Computed values

r²SCAN+rVV10 predicts that Bi7OsSb24S48 (P1) has a mean atomic volume of 24.8 Å^3/atom.
WC gives Pt5InGe (P4/mmm) a calculated bandgap of 0.00 eV.
Experimentally, SmBi2O4Br (P4/mmm) has a volume of 17.56 Å³/atom (diffraction). HSEsol predicts that SmBi2O4Br (P4/mmm) has a mean atomic volume of 17.1 Å^3/atom.
r²SCAN gives HfTi2V (P4/mmm) an absorptive part ε2 of the interband dielectric function averaged from 800 to 2500 nm of 35.